HSE run on Br4TlU (space group C2/c, No. 15) finished: calculated least direct gap = 0.20 eV
HSE run on As3O9Y (space group Cc, No. 9) finished: calculated least direct gap = 5.56 eV, calculated band gap with spin-orbit coupling = 5.46 eV
HSE run on PbSe4Yb2 (space group Pnma, No. 62) finished: calculated least direct gap = 1.32 eV
HSE run on Na2RbSe4Ta (space group I-42m, No. 121) finished: calculated least direct gap = 2.88 eV, calculated band gap with spin-orbit coupling = 2.80 eV, calculated least direct gap with spin-orbit coupling = 2.80 eV
r2SCAN+rVV10 run on C24H14O (space group P21, No. 4) finished: calculated least direct gap = 2.14 eV
HSE run on 12R-I2Pb finished: calculated least direct gap = 2.94 eV, calculated band gap with spin-orbit coupling = 2.06 eV, calculated least direct gap with spin-orbit coupling = 2.06 eV; vs expt.: I2Pb (P-3m1): band gap = 2.55 eV (a direct gap, at about 4 K, from the exciton series), band gap = 2.4 eV
HSE run on Li2Se4SiSr (space group I-42m, No. 121) finished: calculated least direct gap = 2.81 eV
HSE run on Pb2PtF8 (space group C2/m) finished: calculated least direct gap = 3.58 eV, calculated band gap with spin-orbit coupling = 3.37 eV, calculated least direct gap with spin-orbit coupling = 3.63 eV
HSE run on P10Zn7 (space group Fdd2, No. 43) finished: calculated least direct gap = 2.30 eV, calculated band gap with spin-orbit coupling = 2.11 eV
HSE run on O4SrTe (space group Pbcn, No. 60) finished: calculated least direct gap = 4.34 eV
HSE run on BFeLiO3 (space group P1, No. 1) finished: calculated least direct gap = 3.39 eV
HSE run on Cl8Li2PaSr (space group Cmmm, No. 65) finished: calculated least direct gap = 3.29 eV
HSE run on Be2S4Si (space group Pmn21, No. 31) finished: calculated least direct gap = 4.19 eV
HSE run on Na3Nd2Te6Tm (space group C2/m, No. 12) (remark: 4f levels left out) finished: calculated least direct gap = 2.33 eV, calculated band gap with spin-orbit coupling = 1.44 eV, calculated least direct gap with spin-orbit coupling = 2.22 eV
HSE run on FeSO4·4H2O (space group P21/c, No. 14) finished: calculated least direct gap = 4.36 eV
r²SCAN run on CsMgO4P (space group P21/c, No. 14) finished: calculated least direct gap = 5.45 eV